DFT results

With r²SCAN, we obtain for In₅SnY₆ in Immm a D(E_F) of 0.47 per eV per atom.
Calculations on BiFSb in P2₁/m with r2SCAN+rVV10 yield an average volume per atom of 25.9 A^3/atom.
In the lab, MnC2O4·3H2O (Pcca) shows a volume of 10.60 Å³/atom (293 K, diffraction). Calculations on falottaite (MnC₂O₄·3H₂O) with r2SCAN+U+rVV10 yield an average volume per atom of 10.0 A^3/atom.
Calculations on CdF₄Sr in I4₁/a (on the lattice of SrZnF4) with r²SCAN yield a wavenumber of the lowest-lying optical phonon at the Brillouin zone centre (negative if imaginary) of 75.14 1/cm, a ⟨ε_∞⟩ of 2.392, an orientationally averaged refractive index in the long-wavelength limit of 1.546 and a double refraction (n_e − n_o) of 0.025.
With r²SCAN, we obtain for BeF₆KTl in P2₁/m an E_above_hull of 0.0 meV per atom, a cohesive energy of 4.13 eV per atom, a density of 5.29 g cm⁻³ and a ΔE_f with SOC of -2.777 eV per atom.
Calculations on the Ta-terminated Ta₂N(10−11)/Au(001) interface with r2SCAN+rVV10 yield an ideal work of separation (W_sep) of 4.15 J/m2, a W_ad (capped at 2γ_metal) of 2.79 J/m2, a wetting angle of 0 deg and a metal–substrate distance of 1.33 Å.
With r²SCAN, we obtain for RbKReH9 in Pnma an absolute value of eQV_zz/h at the potassium nucleus of 0.489 MHz, a highest-frequency K NQR line of 0.244 MHz, a principal EFG component V_zz at the Re site of -3.05 ×10²¹ V/m², a η_Q(Re) of 0.41, an absolute value of eQV_zz/h at the rhenium nucleus of 143 MHz and a highest-frequency Re NQR line of 41.6 MHz.
With r2SCAN with the coupling to phonons, we obtain for Al12Si in Im-3 a γ (r2SCAN, with SOC correction if any) of 16.89 mJ/(mol K²).
Calculations on AlBr₅K₂ in I4mm with r2SCAN+rVV10 yield a CBM effective mass of 0.49 m₀.
With r²SCAN, we obtain for the ordered ZrGe₀.₅Si₁.₅(001) surface in Pmma (slab: large) a hydrogen adsorption energy calculated with the r²SCAN functional of -0.15 eV, an energy of adsorption of CO (r²SCAN meta-GGA) of -0.83 eV and a difference in adsorption energy (H minus CO) at the r2SCAN level of 0.68 eV.
With PET-OMAD-S (machine-learned potential), we obtain for Al₃B₂P₃Sb₂ in R3m a wavenumber of the lowest-lying optical phonon at the Brillouin zone centre (negative if imaginary) of 45.02 1/cm.
As measured, PSi (Cmc21) has a band gap of 1.71 eV. Calculations on PSi in R-3m with evGW@r2SCAN yield a calculated minimum direct energy gap of 2.955 eV.